First-principles data

Task: estimate the HISS+SOC result for RbCaSbCl6 [P312].
Answer: lowest optical phonon frequency at Γ (imaginary shown as negative) 31.49 cm^-1

Task: estimate the r²SCAN result for wurtzite beryllia (-1.5% uniaxial deformation along [0001]).
Answer: strain averaged over the two transverse directions 0.235 %

Q: What does r2SCAN+rVV10 with HSE06 band edges give for F on the Se site in SnCdCu₂TeSe₃ [No. 8] (under growth conditions most conducive to the defect, on the 2a site at (0.88, 0, 0.77))?
A: The ΔE_f(q = +1) with the Fermi energy at the VBM is 1.00 eV and the ΔE_f(q = -1) with the Fermi energy at the VBM is 1.79 eV.

Q: What does HSE give for a (110) slab of MnMg₆S₈ [No. 225] (terminated by a half-occupied layer of S, with a half-occupied layer of Mg, a half-occupied layer of S and Mg₂MnS₄ beneath, from the bulk band edges)?
A: The surface ionization potential is 6.19 eV.

Task: estimate the r²SCAN result for PdCaF₄ [No. 140].
Answer: phonon free energy F_ph(50 K) 49 meV/atom, phonon free energy F_ph(100 K) 47 meV/atom, phonon free energy F_ph(200 K) 36 meV/atom, phonon free energy F_ph(298 K) 15 meV/atom, phonon free energy F_ph(600 K) -88 meV/atom and phonon free energy F_ph(1000 K) -282 meV/atom

Task: estimate the DFT-LDA result for SrAg2Se2 [C2/c].
Answer: conduction-band effective mass 0.15 m₀

Task: estimate the HSE06 with spin–orbit coupling result for holes in AsS₂ [No. 4].
Answer: maximum S²σ/τ at 300 K 5.6 ×10¹⁰ W/(m K² s), maximum S²σ/τ at 600 K 14 ×10¹⁰ W/(m K² s) and maximum S²σ/τ at 900 K 19 ×10¹⁰ W/(m K² s)

Q: What does r²SCAN give for InGaSiF6 [P3m1]?
A: The conduction-band effective mass parallel to the ab plane is 2.0 m₀ and the m_e*[001] is 1.2 m₀.

Q: What does DD-r2SCANH give for krypton [No. 194]?
A: The theoretical direct band gap is 12.11 eV and the median photon energy of the optical transitions is 17.80 eV.
In the lab, Kr (solid, Fm-3m) shows a band gap of 11.7 eV (20 K, optical absorption).

Q: What does r2SCAN+rVV10 give for a (001) slab of Tb₂BaS₄ [No. 62] (S-terminated, with BaS beneath)?
A: The outward relaxation of surface S atoms relative to the slab center is -0.11 Å.

Task: estimate the r²SCAN result for GaMg₂As [No. 166].
Answer: absorption cross section per unit volume of a small sphere in water from 400 to 700 nm 10 μm²/μm³ and absorption cross section per unit volume of a small sphere in water from 700 to 1350 nm 6.1 μm²/μm³

Task: estimate the r²SCAN result for Ti2Nb3Ru [P63/mmc].
Answer: electron-phonon coupling strength 0.37, relative contribution of the three lowest phonon branches to λ 13 %, critical temperature for superconductivity 0.16 K, superconducting Tc from anisotropic theory 0.31 K, superconducting transition temperature from the McMillan formula 0.18 K and critical temperature T_c estimated with the Allen–Dynes equation 0.19 K

Task: estimate the r2SCAN with spin–orbit coupling result for electrons in Hf₂Na₅F₁₃ [No. 12].
Answer: Seebeck coefficient S at T = 900 K and doping concentration 1e+18 cm⁻³ -702 μV/K, Seebeck coefficient S at T = 900 K and doping concentration 1e+19 cm⁻³ -505 μV/K, Seebeck coefficient S at T = 900 K and doping concentration 1e+20 cm⁻³ -315 μV/K and Seebeck coefficient S at T = 900 K and doping concentration 1e+21 cm⁻³ -159 μV/K

Task: estimate the r2SCAN+rVV10 with HSE06 band edges result for Ga vacancy in HgGa4As4Se [R3m] (site 3a at 0 0 0.19).
Answer: triple acceptor level (−2/−3) above E_v 0.55 eV and triple acceptor level (−2/−3) below E_c 0.43 eV

Task: estimate the r2SCAN+rVV10 with HSE06 band edges result for InGaN₂(100) [wurtzite (11-20)] covered by WB₂(0001) (remark: this method failed a lab check: a barrier's change between two metals on one substrate).
Answer: electron injection barrier -0.16 eV and hole injection barrier 1.75 eV

Q: What does r²SCAN give for the complex formed by Cr in an interstitial position and substitutional B in diamond cubic silicon [No. 227]?
A: The donor level (+1/0) above E_v is -0.05 eV.

Q: What does r²SCAN give for InAu₄Ca₃ [No. 166]?
A: The (ρλ)_max (worst transport axis) is 20.7 ×10⁻¹⁶ Ω m².

Q: What does optB86b-vdW give for rhombohedral Bi2Te3 [R-3m]?
A: The G (polycrystalline average) is 18.3 GPa, the polycrystalline elastic modulus E is 45.3 GPa, the isotropic Poisson's ratio is 0.238, the C11 is 65.8 GPa, the C12 is 16.8 GPa and the C13 is 19.1 GPa.
As measured, Bi2Te3 (R-3m) has a shear modulus of 18 GPa (polycrystal, 300 K, resonant ultrasound), a Young's modulus of 32.4 GPa (single crystal, bulk, nanoindentation), a C11 of 68.47 GPa (single crystal, 300 K, sound velocity), a C12 of 21.77 GPa (single crystal, 300 K) and a C13 of 27 GPa (280 K, ultrasound).

Q: What does r²SCAN give for TiZnGd₂O₆ [No. 14]?
A: The √⟨u²⟩ per Cartesian component for Gd at 298 K is 0.072 Å, the √⟨u²⟩ per Cartesian component for Zn at 298 K is 0.075 Å, the √⟨u²⟩ per Cartesian component for Ti at 298 K is 0.065 Å and the √⟨u²⟩ per Cartesian component for O at 298 K is 0.079 Å.

Q: What does r2SCAN+rVV10 with HSE06 band edges give for BiOCl/BiOI bilayer?
A: The conduction band offset (BiOCl relative to BiOI) is 0.121 eV.

Task: estimate the r2SCAN+rVV10 result for Eu₂CaAsCl₃ [No. 123].
Answer: absorption cross section per unit volume of a small sphere in water from 400 to 700 nm 8.7 μm²/μm³ and absorption cross section per unit volume of a small sphere in water from 700 to 1350 nm 4.3 μm²/μm³

Q: What does r²SCAN give for Rb₄SSe [No. 123]?
A: The lowest optical phonon frequency at Γ (imaginary shown as negative) is 49.43 cm^-1, the average high-frequency dielectric constant is 3.044, the static refractive index n(0) averaged over directions is 1.745 and the optical birefringence (extraordinary minus ordinary) is 0.001.

Task: estimate the HSE result for CaLiRbBr₄ [No. 11].
Answer: theoretical energy gap 5.37 eV

Q: What does r²SCAN give for AlIn₂P₃ [No. 164]?
A: The bulk resistivity at room temperature is 71.0 μΩ cm.